Pd2NiGa (Fmmm) by r²SCAN → cell volume per atom 13.5 Å³ per atom
Zr2InN (P63/mmc), +2% biaxial strain in the (11-20) plane, other dimensions held by r²SCAN (remark: without LO-TO splitting) → maximum zone-center phonon frequency (no LO-TO splitting) 492 cm^-1
Pb4Sn2SeSTe4 (C2) by PBEsol (remark: doubtful: it relaxed to a cell whose proportions differ from the given one's by over 8%) → ΔHf -0.38 eV/atom
Ag2IrF6 (P4_2/mnm) by r²SCAN → Bader partial charge averaged over Ag sites 0.85 e, Bader partial charge averaged over Ir sites 2.14 e, Bader partial charge averaged over F sites -0.64 e
zinc molybdate (P-1) by r²SCAN (remark: without LO-TO splitting) → maximum zone-center phonon frequency (no LO-TO splitting) 996 cm^-1 [experiment: ZnMoO4 (P2/c): highest zone-centre phonon = 878 cm⁻¹ (powder, FT-Raman)]
La3Ga2Sn3 (110) surface (Cmcm), terminated by Sn over Sn and 2 La by r²SCAN → work function 3.42 eV
CrOBr (Pmmn) by r2SCAN+U+rVV10 → minimum Cr–O interatomic distance 1.98 Å, minimum Cr–Br interatomic distance 2.47 Å
Y7Rh6Sn23 (P-3m1) by r²SCAN → Y 4d projected DOS at the Fermi level (states/eV per Y atom) 0.24, Rh 4d projected DOS at the Fermi level (states/eV per Rh atom) 0.21, Sn 5s projected DOS at the Fermi level (states/eV per Sn atom) 0.032, Sn 5p projected DOS at the Fermi level (states/eV per Sn atom) 0.14
SrHfSb2 (R-3m) by mBEEF → calculated electronic band gap 0.00 eV
KNaCeCl6 (P-31c) by HSE06 → calculated minimum direct energy gap 3.31 eV, calculated Eg (with SOC) 3.22 eV
Na2FeF5 (C2/c), at 300 K by r2SCAN+U → phonon thermal conductivity 1.5 W/(m·K), lattice thermal conductivity κl in the absence of isotopic disorder 1.5 W/(m·K), lattice contribution to the thermal conductivity with 100 nm grains 1.4 W/(m·K), thermal diffusivity α (lattice only) 0.56 mm²/s, ρc_v 2.69 MJ/(m³ K), anharmonic linewidth/frequency (heat-capacity-weighted, %) 7.7
Zr3Ir2Zn (P4/mmm) by r²SCAN → electric field gradient Vzz at Zn 2.27 ×10²¹ V/m², η of the EFG at Zn 0.00, size of the Zn NMR quadrupolar coupling CQ 6.69 MHz, highest nuclear quadrupole resonance frequency of zinc 2.01 MHz
NaVOBr3Cl (P1) by rVV10 → lowest optical phonon frequency at Γ (imaginary shown as negative) 24.94 cm^-1
Hf18.18N18.18O45.45Si18.18 glass, Mo atom occupying a Hf site, site average by r²SCAN (remark: the same calculation in HSE06 failed its lab check in oxides; a learned potential made the glass) → charge-state transition level (2+/+) referenced to the VBM 0.64 eV, charge-state transition level (+/0) referenced to the VBM 1.32 eV, charge-state transition level (0/-) referenced to the VBM 2.25 eV
HgCdO2 (R-3m), missing Hg atom by r2SCAN with HSE06 band edges (remark: further charges may be stable) → charge-state transition level (2+/+) referenced to the VBM 0.47 eV, charge-state transition level (2+/+) under the CBM 1.45 eV, charge-state transition level (+/2-) referenced to the VBM 1.76 eV, charge-state transition level (+/2-) under the CBM 0.16 eV
LiAg2 (Fd-3m) by SevenNet-0 (machine-learned potential) → lowest optical phonon frequency at Γ (imaginary shown as negative) -31.16 cm^-1
BaPrSn2S6 (Pmc2_1) by r²SCAN (remark: 4f levels left out) → energy above the hull (EAH) 0.0 meV per atom, ρ 4.78 g cm⁻³, ΔHf (incl. SOC) -1.392 eV/atom [experiment: density = 4.896 g/cm³ (orthorhombic, single crystal, calculated from X-ray cell)]
lithium peroxide (C2/m), -3.6% [010] uniaxial strain, lateral dimensions fixed by HSE06+BSE → Eb (lowest direct exciton) 2.725 eV, optical gap (lowest bright exciton) 4.248 eV
Ba2YRhO6 (Fm-3m) by r²SCAN → electric field gradient Vzz at Ba 0.00 ×10²¹ V/m², electric field gradient Vzz at Y 0.00 ×10²¹ V/m², electric field gradient Vzz at Rh 0.00 ×10²¹ V/m², electric field gradient Vzz at O 6.85 ×10²¹ V/m², η of the EFG at O 0.00, size of the O NMR quadrupolar coupling CQ 4.24 MHz
MgZnS2 (I-42d), uniaxial strain ε = +3% along [110] by HSE06+BSE → refractive index at 589 nm including excitonic effects 2.356
Hf3MnIr2 (P4/mmm) by PBEsol+DMFT → largest screened d-shell local moment in the paramagnetic phase 0.066 μ_B, maximum equal-time d-shell moment 1.699 μ_B
Na2Mo2S3 (P-1) by r²SCAN → cell volume per atom 19.5 Å³ per atom
La2Pt2Ga (Cmmm) by r²SCAN → density of states at the Fermi energy including spin-orbit interaction 0.61 per eV per atom
tetragonal CsN3 (I4/mcm) by r²SCAN (remark: without LO-TO splitting) → maximum zone-center phonon frequency (no LO-TO splitting) 2091 cm^-1 [experiment: highest zone-centre phonon = 2022 cm⁻¹ (azide antisymmetric stretch (nu3), infrared active)]